Simulation summary

Formula & Space group & Case & Functional & Calculated energy gap [eV] & experimental value \\
\hline
Ra2LaBiO6 & C2/m & - & r²SCAN & 2.7 & - \\
hexagonal CaCuP & No. 194 & start: HSE06 & GW (G0W0 from HSE06) & 0.5 & CaCuP (hexagonal, planar Cu-P sheets, P63/mmc): band gap = 0.9 eV (film, optical transmission and reflection) \\
orthorhombic La$_{5}$Ir$_{2}$Sn$_{2}$ & No. 64 & - & r²SCAN & 0.0 & - \\
trigonal CuMn$_{2}$F$_{9}$ & No. 164 & - & HSE & 0.0 & - \\